DFT results

r2SCAN+rVV10 predicts that L12 CrPt3 has a density of states N(E) averaged over approximately EF ± 0.4 eV of 1.068 states/eV per atom, a spin polarisation of the electronic states near the Fermi level of 50.66 % and a largest on-site spin moment of 3.149 μ_B. In the lab, CrPt3 (Pm-3m) shows an ordered moment of 2.88 μB (for Cr, polarized neutron diffraction).
DFT (r2SCAN) predicts that La2CuAu2 (C2/m) has a bulk modulus B of 64 GPa.
r2SCAN+rVV10 gives zinc tin antimonide (110) (I-42d) grown on silver iodide (110) (F-43m) a work of separation (WoS) of 0.68 J m-2, a d_min across the interface of 2.66 Å and an interfacial dipole shift of -0.36 eV.
hybrid DFT (HSE06) predicts that V5Al (#65) has a density of states N(E) averaged over approximately EF ± 0.2 eV of 0.592 states/eV per atom.
DFT (r2SCAN) gives Fe5Co (#12) a net magnetic moment μ of 2.5 Bohr magnetons per atom.
EAM (force field) gives Ni3Pt4Cu (#123) (+3% uniaxial strain along [001]) a strain energy Es of 2.643 meV per atom and a longitudinal stress in uniaxial tension (+) or compression (−) of 2.353 GPa.
r2SCAN with HSE06 band edges gives a nitrogen antisite on the oxygen site (NO) in SrWON2 (#1) (site 1a at 0.77 0.72 0.27, in equilibrium with the phases into which the crystal would decompose) a defect formation energy E^f for a mid-gap Fermi level of 0.79 eV.
DFT (r2SCAN) gives Mg3Pd5 (#55) a per-atom electron population of the occupied Pd(4d) states of 9.6 and a band center ε_4d − EF of occupied Pd states of -2.68 eV.
hybrid DFT (HSE06) predicts that HfIr2Ga (#139) (-0.8% biaxial strain in the (001) plane) has a density of states N(E) averaged over approximately EF ± 0.2 eV of 0.178 states/eV per atom, a mean Fermi velocity ⟨vF⟩ of 10.81 10⁵ m/s, a strain energy Es of 2.351 meV per atom and an average in-plane stress (tensile positive) of -2.889 GPa.
DFT (r2SCAN) predicts that a neutral hafnium antisite on the titanium site (HfTi) in HfWTi2O8 (#5) (36-atom cell) has an average outward breathing displacement of the defect's nearest neighbours of 0.062 Å and a greatest distance moved by any host atom of 0.132 Å.
PET-OMat-S (machine-learned potential) predicts that PtNi2Cu2Al5 (#99) has a bulk modulus B of 142 GPa.
r2SCAN+rVV10 gives Pd2Bi3 (#167) a Pd-site Vzz of -2.99 ×10²¹ V/m², an asymmetry parameter η of the Pd EFG tensor of 0.00, a Pd quadrupolar coupling constant CQ (absolute value) of 47.6 MHz, a position of the highest-frequency peak in the palladium NQR spectrum of 14.3 MHz, a Bi-site Vzz of 31.1 ×10²¹ V/m² and an asymmetry parameter η of the Bi EFG tensor of 0.55.
DFT (r2SCAN) gives KNaGdTaO5 (#129) a root mean square atomic displacement (K, ∥ c, 298 K) of 0.219 Å, a √⟨u_⊥c²⟩ of K at 298 K of 0.122 Å, a root mean square atomic displacement (Na, ∥ c, 298 K) of 0.093 Å, a √⟨u_⊥c²⟩ of Na at 298 K of 0.092 Å, a root mean square atomic displacement (Gd, ∥ c, 298 K) of 0.088 Å and a √⟨u_⊥c²⟩ of Gd at 298 K of 0.071 Å.
DFT (r2SCAN) gives Mg2In3AlO8 (#166) a mh* (harmonic average over directions) of 1.349 m₀.
DFT (r2SCAN) predicts that AgTi2S4 (C2/m) has a formation energy from the elements of -1.3 eV per atom.
r2SCAN+rVV10 gives Ba6RhN2Br3 (#12) a per-atom electron population of the occupied Br(4p) states of 5.7 and a bromine 4p band centre (filled states only, valence band top at zero) of -4.03 eV.